* Ga2AlS3Cl3 in Pmn21: DFT (PBE) atomic volume 28.2 Å³/atom
* SrScB<sub>3</sub>O<sub>7</sub> in Cmme, No. 67: r2SCAN meta-GGA theoretical VBM–CBM gap 4.69 eV
* 3R-CaSi<sub>2</sub>, +2.4% uniaxial strain along [1-100]: DFT (PBEsol) electron-phonon resistivity at 300 K 32.1 μΩ·cm [measured: unstrained CaSi2 (3-layer polytype, R-3m): resistivity 33.2 μΩ cm (polycrystal, 273 K)]
* uranium platinum germanide (UPtGe) in Pnma, No. 62: DFT (PBE) largest site-resolved magnetic moment 1.99 Bohr magnetons, J<sub>s</sub> 0.00 T, abs(P(E<sub>F</sub>)) 0.0 %, min(E<sub>non</sub>-FM) − E<sub>FM</sub> -11 meV per magnetic atom
* tin iridium bromide (SnIrBr) in P2<sub>1</sub>3, No. 198: vdW-DF3-opt2 theoretical density 9.95 g/cm^3, energy relative to the most stable decomposition products 322 meV atom⁻¹
* intermetallic PtAl in Pnma, No. 62, on the lattice of PtSi: DFT (PBEsol) ⟨d<sub>NN</sub>⟩ 2.470 Å, average Al-site bond length (8 nearest neighbors) 2.603 Å
* ZrCl3 in C2/m: r2SCAN+rVV10 atomic volume 25.5 Å³/atom
* CsAg3MgTe3 in Pmm2, (012) surface: r2SCAN+rVV10 surface energy γ 0.34 J/m2
* ilmenite NaSbO3 in R-3, (11-20) surface, 5.3 Å film: DFT (PBEsol) (remark: doubtful: the cells may differ in a second way, such as a distortion that only some of them made, so their differences needn't come from the stated change) surface ionization potential (IP) 6.77 eV
* Al<sub>3</sub>PN<sub>2</sub> in Cmc2<sub>1</sub>, No. 36: PET-OMat-S (machine-learned potential) atomic volume 13.2 Å³/atom
* VBrCl in P63mc: r2SCAN+rVV10 magnetic moment per atom 0.00 μ_B/atom
* ordered TiTa<sub>0.5</sub>Nb<sub>1.5</sub> in P4mm, No. 99: DFT (PBE) atomic volume 17.9 Å³/atom
* Sn in Al42Ga6N48 at −1% strain: VASP (PBEsol, Makov-Payne) energy depth of the (+/−) defect level 0.526 eV, effective correlation energy U -0.238 eV, Franck-Condon ionization energy 1.74 eV
* intermetallic FeRhAl<sub>2</sub> in I4/mmm, No. 139: r2SCAN meta-GGA atomic volume 13.0 Å³/atom
* IrAu in Pm-3m: BLYP theoretical VBM–CBM gap 0.00 eV
* Li<sub>3</sub>B<sub>2</sub>Cl<sub>9</sub> in P2<sub>1</sub>, No. 4: r2SCAN meta-GGA formation energy -1.50 eV/atom